DFT results

LiOsF6 in R-3 was studied in r²SCAN, where its V/N equals 13 Å³/atom.
Within GGA-PBEsol, BaLi2SiTe3Se in Cm is found to have a V/N of 29 Å³/atom.
Within r²SCAN, tungsten titanium carbide (WTi2C3) in Cm is found to have a V/N of 11 Å³/atom.
Within r²SCAN, strontium gallium germanide (Sr3Ga2Ge4) in P31m is found to have a V/N of 25 Å³/atom.
Within r²SCAN+rVV10, calcium silver fluoride (CaAg2F6) in P-1 is found to have a V/N of 13 Å³/atom.
the Mo-W-Ir-Ni compound MoW5Ir4Ni2 in Cm was studied in GGA-PBEsol, where its V/N equals 14 Å³/atom.
NaBaAgPbSe4 in I-4 was studied in HSE, where its V/N equals 30 Å³/atom.
Within HSE, the La-Sc-Mo compound LaScMo10 in I4/mmm is found to have a V/N of 17 Å³/atom.
the La-Zn compound LaZn11 in I4_1/amd was studied in revTPSS, where its V/N equals 15 Å³/atom.
Within GGA-PBEsol, the V-W compound V2W7 in P-3m1 is found to have a V/N of 15 Å³/atom.
Within vdW-DF-cx, L12 CrPt3 is found to have a V/N of 14 Å³/atom. In the lab, it shows a volume of 14.52 Å³/atom (diffraction).
Within r²SCAN+rVV10, CsLi4AlAs2S in Ibam is found to have a V/N of 21 Å³/atom.